First-principles data

Formula  Symmetry  Case  Functional  Remark  Result  measured
triclinic ZrHf3O8  P-1  -  r2SCAN meta-GGA  -  average Bader volume per Hf atom 9.8 Å^3; average Bader volume per Zr atom 9.9 Å^3; average Bader volume per O atom 12.5 Å^3  -
monoclinic Nb2TaSe4S2  Cm  -  HSE06 hybrid DFT  -  magnitude of the largest Nb magnetic moment within atomic spheres 0.57 μB; magnitude of the largest Ta magnetic moment within atomic spheres 0.41 μB  -
monoclinic Y3SbO3  C2/m  -  HSE06 + spin-orbit coupling  -  intrinsic Seebeck coefficient along the direction of highest electrical conductivity at 600 K 812 uV/K; intrinsic Seebeck coefficient along the direction of highest electrical conductivity at 900 K 570 uV/K; intrinsic thermopower along the second most conductive direction at 600 K -26 uV/K; intrinsic thermopower along the second most conductive direction at 900 K -59 uV/K; intrinsic Seebeck coefficient along the least conductive principal axis at 600 K 40 uV/K; intrinsic Seebeck coefficient along the least conductive principal axis at 900 K -53 uV/K  -
β1-ZnNi  -  -  r2SCAN meta-GGA  -  ρλ figure of merit along the worst transport axis 12.8 ×10⁻¹⁶ Ω m²  -
monoclinic SnZr2Tl2Se6  C2/m  -  r2SCAN+rVV10 shifted to the HSE06 gap  -  refractive index n (λ → ∞) 3.18; ε_inf 10.1; index of refraction n for 589 nm light 3.96; long-wavelength Δn 0.238; refractive-index anisotropy at 589 nm 0.734; direct absorption onset at α = 1 μm⁻¹ 1.84 eV  -
tetragonal Zn8Ni4Mg  I4/mmm  -  r2SCAN meta-GGA  -  Ni 3d partial density of states at the Fermi level per eV per Ni atom 0.50; Zn 3d partial density of states at the Fermi level per eV per Zn atom 0.008  -
orthorhombic WZr3N6  Cmc21  niobium atom occupying a tungsten lattice site (Nb_W), 1 of 4 replaced  r2SCAN meta-GGA  -  unit cell dimension a 8.617 Å; b-axis length 10.89 Å; lattice parameter c 5.322 Å; avg. dopant–NN distance (4 neighbors) 1.932 Å; per-atom volume change ΔV/V_0 -0.122 %  -
hexagonal Ga3Pd2Ce  P6/mmm  -  r2SCAN meta-GGA  -  modulus of elasticity in shear 55 GPa; Young's modulus E 143 GPa  -
orthorhombic Mn3B2O6  Pnnm  (001)-oriented surface, Mn-terminated, with 2 O beneath  r2SCAN+U  -  μ_loc (topmost Mn atoms) 4.00 μB  -
BaRh2F12  P-1  -  r2SCAN+rVV10  -  average Bader volume per Ba atom 22.5 Å^3; average Bader volume per Rh atom 9.5 Å^3; average Bader volume per F atom 13.2 Å^3  -
NaTiSi2O6  P-1  at 300 K  r2SCAN+U  -  lattice contribution to the thermal conductivity 5.8 W m⁻¹ K⁻¹; isotopically pure κ_ph 5.8 W m⁻¹ K⁻¹; polycrystalline lattice thermal conductivity (100 nm grain size) 4.4 W m⁻¹ K⁻¹; lattice thermal diffusivity 2.3 mm²/s; isochoric heat capacity per unit volume 2.51 MJ/(m³ K); heat-capacity-weighted anharmonic linewidth (% of frequency) 1.7  -
tetragonal PbFr2I2Cl2  I4/mmm  -  r2SCAN+rVV10  -  incompressibility 17 GPa  -
orthorhombic In2PtMg8  Immm  -  r2SCAN meta-GGA  -  ε_2^inter(3 eV) 9.9; ε_2^inter(5 eV) 2.6  -
hexagonal Ga3Ru2Mg3  P-62m  -  r2SCAN meta-GGA  -  Ru 4d partial density of states at the Fermi level per eV per Ru atom 0.94; Ga 4s partial density of states at the Fermi level per eV per Ga atom 0.049; Ga 4p partial density of states at the Fermi level per eV per Ga atom 0.42  -
MnFe2Ir  P4/mmm  -  r2SCAN meta-GGA  -  incompressibility 183 GPa  -
Li2RhGa  F-43m  -  r2SCAN meta-GGA  -  Fermi-level density of states 0.31 per eV per atom  -
Ba3Rh2In3  Cmcm  -  r2SCAN meta-GGA  -  formation energy from the elements -0.5 eV per atom  -
orthorhombic KGe3As3  Pnma  -  r2SCAN+rVV10  -  r2SCAN phonon thermal conductivity in the a direction at room temperature from Boltzmann transport theory 1.26 W m⁻¹ K⁻¹; lattice thermal conductivity along the b axis at room temperature (BTE, r2SCAN) 5.53 W m⁻¹ K⁻¹; lattice thermal conductivity along the c axis at room temperature (BTE, r2SCAN) 0.42 W m⁻¹ K⁻¹; MFP below which phonons contribute 50% of κ_lat at room temperature (r²SCAN, BTE) 21.6 nm; average lattice thermal conductivity κ_L at room temperature without isotope scattering (Boltzmann transport equation, r2SCAN) 2.49 W m⁻¹ K⁻¹; τ_4ph⁻¹/τ_tot⁻¹ for heat-carrying modes (r2SCAN-BTE, T = 300 K) 10.0 %  -
Cu2GaS3  Imm2  -  r2SCAN meta-GGA  -  real dielectric function ε_1(633 nm) 2.9; imaginary permittivity ε″ at 633 nm 0.59  -
monoclinic FeS2I  C2/m  +1.5% (001) biaxial strain  HSE06 hybrid DFT  -  net spin moment 0.0 Bohr magnetons per atom  -
tetragonal EuCs2Br4  I4/mmm  -  r2SCAN+rVV10  -  effective density of states in the valence band at room temperature 1.9e+21 per cm³; ΔE to next VB (same spin) 0.00 eV  -
γ-Ge3N4  Fd-3m  +1% uniaxial strain along [001]  r2SCAN meta-GGA  without LO-TO splitting  ω_max(Γ) 848 cm⁻¹  unstrained Ge3N4 (Fd-3m): highest zone-centre phonon = 854 cm⁻¹ (polycrystal, Raman)
monoclinic GaTaHf3Si  C2  (20-1)-oriented surface  r2SCAN meta-GGA  -  surface formation energy 2.4 J/m²  -
orthorhombic Sn2Pd2NbSc  Pmn21  -  r2SCAN meta-GGA  -  formation energy relative to the convex hull 12 meV per atom; cohesive energy (E_coh) 4.85 eV per atom; mass density 7.89 g cm⁻³; formation energy with SOC -0.657 eV per atom  -
ScCoPdSn  P4/nmm  -  r2SCAN meta-GGA  the magnetic order is undecided  maximum local moment m_max 1.52 μB; magnetization 0.24 T; magnitude of the spin polarization at the Fermi level 34 %; energy gain of the FM state over the most stable alternative spin configuration 0.0 meV per magnetic atom  -
rock-salt KF  -  p-type transport  r2SCAN + spin-orbit coupling  The holes are so heavy that they may hop rather than move in bands, which the calculation assumes  Seebeck coefficient at room temperature and a carrier concentration of 1e+18 cm⁻³ 894 uV/K; Seebeck coefficient at room temperature and a carrier concentration of 1e+19 cm⁻³ 696 uV/K; Seebeck coefficient at room temperature and a carrier concentration of 1e+20 cm⁻³ 498 uV/K; Seebeck coefficient at room temperature and a carrier concentration of 1e+21 cm⁻³ 307 uV/K  -
Mg8IrZn2  Imm2  -  r2SCAN meta-GGA  -  bare Drude plasma energy 5.45 eV; lowest principal unscreened plasma frequency 4.65 eV; lowest-energy plasmon 12.22 eV; localized surface plasmon resonance quality factor −ε_1/ε_2 at 633 nm 0.87; fraction of incident sunlight absorbed by an opaque specimen 25 %; luminous transmittance T_lum for a 10 nm thin film 22 %  -
orthorhombic Bi2InSe4  Pbam  -  SG4  -  atomic volume 26 Å³ per atom  -
tetragonal CuRh5Sc4  P4/mmm  -  r2SCAN meta-GGA  -  real dielectric function ε_1(633 nm) -4.1; imaginary permittivity ε″ at 633 nm 13  -
tetragonal IrHf  P4/mmm  -  DFT (PBEsol)  -  atomic volume 17 Å³ per atom  -
CoGeTeO6  P-31c  -  r2SCAN+U  -  occupation n_3d per Co atom 7.1; Co 3d-band center vs. VBM (occupied states) -2.18 eV; occupation n_4s per Ge atom 0.6; Ge 4s-band center vs. VBM (occupied states) -7.97 eV; occupation n_4p per Ge atom 0.9; Ge 4p-band center vs. VBM (occupied states) -4.96 eV  -
orthorhombic BiCoLa4Sb  Cmcm  -  r2SCAN+rVV10  -  Fermi-level density of states 0.73 per eV per atom  -